* dicesium disulfide [Immm], p-type conduction: r²SCAN with spin–orbit coupling maximum power factor per unit relaxation time (PF/τ) at 300 K 5.0 ×10¹⁰ W/(m K² s), maximum power factor per unit relaxation time (PF/τ) at 600 K 12 ×10¹⁰ W/(m K² s), maximum power factor per unit relaxation time (PF/τ) at 900 K 17 ×10¹⁰ W/(m K² s)
* KPN2 [Fd-3m]: GGA-PBEsol ε_s 16.6
* AgBi3O10P2 [P1], point defect V_{Bi}, site 1a at 0.18 0.59 0.07, in equilibrium with the phases into which the crystal would decompose: r²SCAN with HSE06 band edges defect formation energy of the +1 charge state for E_F at the valence band edge 2.56 eV, defect formation energy of the -2 charge state for E_F at the valence band edge 4.50 eV, defect formation energy of the -3 charge state for E_F at the valence band edge 6.09 eV
* Sc2H [Pna21]: r²SCAN mean atomic volume 17.2 Å^3/atom
* Sn4Pd3RhSr2 [P-4m2]: r²SCAN bulk elastic modulus 82 GPa
* BiRhTi [F-43m]: HSE electron band mass 2.01 m_e
* chalcopyrite ZnSiP2 [I-42d], P on Si's site, in the growth that favours it most: r²SCAN with HSE06 band edges defect formation energy of the +1 charge state for E_F at the valence band edge -0.34 eV, defect formation energy of the 0 charge state for E_F at the valence band edge 1.37 eV, defect formation energy of the -1 charge state for E_F at the valence band edge 3.40 eV
* NbNaCsOF5 [Pbcn]: r²SCAN shifted to the HSE06 gap threshold energy for direct absorption of 1 per micrometer 6.52 eV, calculated optical absorption onset relative to E_g 0.08 eV, threshold energy for direct absorption of 10 per micrometer 7.40 eV, direct absorption coefficient at 589 nm 0.00 per μm, theoretical maximum power conversion efficiency of a 0.5 μm thick solar cell from direct absorption 0.0 %
* Ba3P2Se8 [P21/c], point defect La_{Ba}, site 4e at 0.25 0.07 0.47, in the growth that favours it most: r²SCAN+rVV10 with HSE06 band edges (remark: further charges may be stable) formation energy with the Fermi level at midgap 0.97 eV
* 3R-niobium diselenide: optB88-vdW (remark: without LO-TO splitting) highest Γ-point phonon frequency 268 cm-1
* film of Pt(100) on orthorhombic SrZrO3(101): r²SCAN+rVV10 (remark: this method failed a lab check: work of separation) separation work 1.72 J/m^2
* banalsite (Al4BaNa2Si4O16) [Iba2]: r²SCAN mean atomic volume 13.2 Å^3/atom; vs observed: volume = 13.17 Å³/atom (diffraction)
* Pd2Mg3Ba [Cmcm]: r²SCAN calculated bandgap energy 0.00 eV
* ZnAuPtTi [F-43m]: r²SCAN electron occupation of the 3d subshell per titanium atom 2.9, occupied Ti 3d band centre relative to E_F -2.50 eV, electron occupation of the 5d subshell per platinum atom 9.1, occupied Pt 5d band centre relative to E_F -3.68 eV, electron occupation of the 5d subshell per gold atom 9.6, occupied Au 5d band centre relative to E_F -5.42 eV
* Pt2ZrSe3Te3 [P3m1]: r²SCAN+D3(BJ) ρ 8.338 g/cm³, mean NN distance 2.669 Å, a 3.850 Å, c 17.09 Å, ⟨d_NN⟩ (Zr site, 6-fold coordination) 2.879 Å
* GeV3O9 [P4/ncc]: r²SCANh calculated bandgap energy 2.13 eV
* Ni2FeMnB2 [P-42m]: GGA-PBEsol ΔE_f -0.33 eV/atom
* Pm-3m NdHg(110) on Fm-3m NaI(100): r²SCAN+rVV10 (remark: this method failed a lab check: work of separation) separation work 0.419 J/m^2
* SnV4Se8 [F-43m], 119Sn Mössbauer spectrum: r²SCAN Sn IS vs. CaSnO3 or SnO2 1.99 mm/s
* Hf3CaNa2O8 [R3m]: r²SCAN minimum Hf–O interatomic distance 2.05 Å, minimum Ca–O interatomic distance 2.22 Å, minimum Na–O interatomic distance 2.25 Å
* TiAl6Cu10Te16 [I-43m]: HSE calculated E_g^dir 2.08 eV
* NbAlSr4O8 [P21/c], point defect V_{Sr}, site 4e at 0.36 0.72 0.79: r²SCAN with HSE06 band edges (remark: further charges may be stable) zero-phonon line for electron capture in charge state -1 3.30 eV, relaxation energy for electron capture in charge state -1 1.13 eV, mean phonon energy of the q → q − 1 electron-capture transition with q = -1 59 meV, Huang–Rhys factor S (lower bound, electron capture, q = -1) 19.1, classical barrier for nonradiative electron capture in the -1 charge state 1.05 eV, peak photon energy emitted if electron capture by the -1 charge state is radiative 2.18 eV
* tetragonal CsPb2Br5 [I4/mcm]: BLYP c33 10.0 GPa, c44 3.2 GPa, c66 9.0 GPa
* BaYb2CuO5 [Pnma]: r²SCAN+U m_spin(Yb) 0.93 Bohr magnetons, m_spin(Cu) 0.64 Bohr magnetons
* C14H16CuF6N8O6S2 [P-1]: r²SCAN+rVV10 shifted to the HSE06 gap long-wavelength limit of the optical refractive index n_∞ 1.61, high-frequency dielectric constant ε_∞ 2.59, refractive index n (λ = 589 nm) 1.63, optical birefringence (λ → ∞) 0.102, birefringence (λ = 589 nm) 0.107, constringence 49
* indium sulfide [R-3]: r²SCAN one-dimensional r.m.s. amplitude of vibration of indium atoms at 298 K 0.104 Å, one-dimensional r.m.s. amplitude of vibration of sulfur atoms at 298 K 0.099 Å
* AlBe9Fe9Si8 [I4mm], double counting: fixed, bands: r2scan, kelvin: 600: r²SCAN+DMFT at 600 K with a fixed double counting, paramagnetic paramagnetic DMFT band gap 0.0 eV, DMFT mass enhancement 1.08, DMFT-calculated electronic heat capacity coefficient per f.u. 13.5 mJ/(mol K²), largest long-lived local moment along one axis in paramagnetic DMFT 0.02 Bohr magnetons, maximum DMFT instantaneous local moment √⟨m_z²⟩ 1.50 Bohr magnetons
* AlIn3PAs3 [Pmm2], at 2 GPa: HSE calculated min. direct gap 1.210 eV
* Rh6ScSiP3 [P-6]: r²SCAN electron occupation of the 3d subshell per scandium atom 1.8, occupied Sc 3d band centre relative to E_F -2.94 eV, electron occupation of the 4d subshell per rhodium atom 8.3, occupied Rh 4d band centre relative to E_F -3.32 eV, electron occupation of the 3p subshell per silicon atom 2.7, occupied Si 3p band centre relative to E_F -4.87 eV
* H4CuBO4Cl [P4/n]: r²SCAN a 6.131 Å, c 5.666 Å; vs observed: a = 6.14, c = 5.58 Å (bandylite)
* amorphous Si53Li29Al18 oxide: r²SCAN+rVV10 (remark: a learned potential made the glass) mass density 2.454 g/cm³, modulus of elasticity in tension 78.036 GPa, average cation CN 4.000, average bond length 1.759 Å, ΔE_f -2.923 eV/atom
* LaNi2 [P63/mmc]: r²SCAN mean atomic volume 16.4 Å^3/atom; vs observed: LaNi2 (Fd-3m): volume = 16.80 Å³/atom (diffraction)